First-principles data

crystal & symmetry & functional & r2SCAN gap without SOC [eV] & experiment \\
\hline
YScO$_2$(O$_2$) & Cm & r2SCAN & 4.10 & - \\
HgAu$_2$F$_8$ & P4/mcc & r2SCAN & 2.11 & - \\
Pb$_3$Si$_2$B$_6$O$_{16}$ & P$\bar{1}$ & r2SCAN & 4.46 & - \\
LaVON$_2$ & P1 & r2SCAN & 1.12 & - \\
barium carbonate & C2/m & r2SCAN & 4.79 & - \\
Al$_2$GeS & I$\bar{4}$2d & r2SCAN & 1.49 & - \\
ZrSnS$_3$ & P2$_1$/m & r2SCAN & 0.29 & ZrSnS3 (Pnma): band gap 1.16 eV (powder, optical measurement) \\
SrCuScSe3 & Pnma & r2SCAN & 0.82 & - \\
CaMgCdF$_6$ & P4$_2$nm & r2SCAN & 5.72 & - \\
BaLa$_2$PdO$_5$ & P4/mbm & r2SCAN & 2.80 & - \\
zirconium(IV) oxide & C2/m & r2SCAN & 4.59 & ZrO2 (phase not stated): band gap 6.0 eV (298 K) \\
C$_{10}$H$_{14}$Cl$_2$F$_5$N$_3$Ti & C2/c & r2SCAN & 2.18 & - \\
NaTlP$_2$O$_7$ & P$\bar{1}$ & r2SCAN & 2.41 & - \\
VFe$_4$AlSi$_2$ & R$\bar{3}$m & r2SCAN & 0.68 & - \\
Zn3(PO4)2·8H2O & C2/m & r2SCAN & 4.87 & - \\
C$_{18}$H$_{14}$ClNO$_4$ & P$\bar{1}$ & r2SCAN & 3.30 & - \\